First-principles data

r²SCAN+rVV10 run on Ca2BrCl3 (R-3m) finished: mean Bader charge on calcium atoms = 1.59 e, mean Bader charge on bromine atoms = -0.77 e, mean Bader charge on chlorine atoms = -0.80 e
r2SCAN meta-GGA run on monoclinic europium zinc arsenide Eu2Zn2As3 (C2/m) finished: N(EF) = 0.15 per eV per atom
r²SCAN+rVV10 run on orthorhombic mercury cadmium sulfide HgCd2S3 (Cmc21) finished: Cd–S nearest-neighbor distance = 2.53 Å, Hg–S nearest-neighbor distance = 2.55 Å
r²SCAN+rVV10 with HSE06 band edges run on tetragonal ordered AgIn0.5Al0.5Te2 (I-4), Te vacancy, defect formation energy minimized over growth conditions finished: formation energy ΔEf with the Fermi level at the center of the bandgap = 2.09 eV
HSE06 hybrid DFT run on alpha-SnS (Pnma), Nd on Sn's site (remark: further charges may be stable; 4f levels left out) finished: trap level Et − Ev (1+/0) = 1.18 eV, trap depth Ec − Et (1+/0) = 0.00 eV
DFT-LDA run on BeTe (F-43m) finished: K0 = 64 GPa; vs measured: bulk modulus = 66.8 GPa (zinc blende (B3), powder, 300 K)
r²SCAN+rVV10 and r²SCAN run on monoclinic ordered AgInSe1.5S0.5 (C2) (remark: signs depend on the cell's orientation) finished: piezoelectric tensor component e14 = 0.06 C/m2, piezoelectric tensor component e16 = -0.25 C/m2, piezoelectric tensor component e21 = -0.10 C/m2, piezoelectric tensor component e22 = 0.06 C/m2, piezoelectric tensor component e23 = 0.41 C/m2, piezoelectric tensor component e25 = 0.16 C/m2
HSE06 hybrid DFT run on orthorhombic strontium erbium copper sulfide SrErCuS3 (Cmcm), holes in the valence band finished: thermopower at 900 K for a doping level of 1e+18 cm⁻³ = 715 μV/K, thermopower at 900 K for a doping level of 1e+19 cm⁻³ = 517 μV/K, thermopower at 900 K for a doping level of 1e+20 cm⁻³ = 322 μV/K, thermopower at 900 K for a doping level of 1e+21 cm⁻³ = 144 μV/K
DFT (PBEsol) run on LiK2BiBr6 (R3) finished: lowest ω_opt(Γ) (< 0 if imaginary) = 27.36 cm⁻¹, average electronic part of the relative permittivity = 3.827, directionally averaged long-wavelength refractive index = 1.956, birefringence (ne − no) = 0.013
r²SCAN with spin–orbit coupling run on Hf3Fe2Pd (P4/mmm) finished: Fe orbital moment for magnetization along the c axis = 0.032 μB, Pd orbital moment for magnetization along the c axis = -0.001 μB, local orbital moment on Fe for spin quantisation along the a axis = 0.027 μB, local orbital moment on Pd for spin quantisation along the a axis = 0.011 μB
r²SCAN+DMFT at 600 K with a fixed double counting run on orthorhombic hafnium manganese aluminum carbide Hf2Mn4Al3C3 (Cmcm), double counting: fixed, bands: r2scan, kelvin: 600 finished: proportion of states on the magnetic ions at the poorer edge of the DMFT band gap, defined as 0 if the gap is absent or set by a broad band = 0.00 %
HSE06 hybrid DFT run on rhombohedral rubidium beryllium vanadium fluoride RbBe2VF8 (R-3) finished: largest magnitude of the magnetisation integrated over one V-centred atomic sphere = 1.56 μB
r²SCAN+rVV10 run on monoclinic Ba6SeS3Br2 (C2/m) finished: unscreened free-carrier plasma energy ħω_p = 3.29 eV, smallest eigenvalue of the unscreened plasma frequency tensor = 3.20 eV, lowest bulk plasmon energy = 1.66 eV, width of the transparent window on the high-energy side of the plasmon = 2.18 eV, solar absorptance αs (opaque) = 62 %, T_vis of a 10 nm film = 97 %
rVV10 run on Sc2GeSb2Te7 (P-3m1), +1% biaxial strain in the (0001) plane finished: lowest ω_opt(Γ) (< 0 if imaginary) = 14.65 cm⁻¹
vdW-DF-cx run on TaSn2S2Se4 (P3m1) finished: average DOS within approximately ±0.4 eV of the Fermi level = 0.262 states/eV per atom
r2SCAN meta-GGA run on hexagonal Sc3NiPt2In3 intermetallic (P-62m) finished: a-axis plasma energy = 3.1 eV, ħω_p,c = 5.3 eV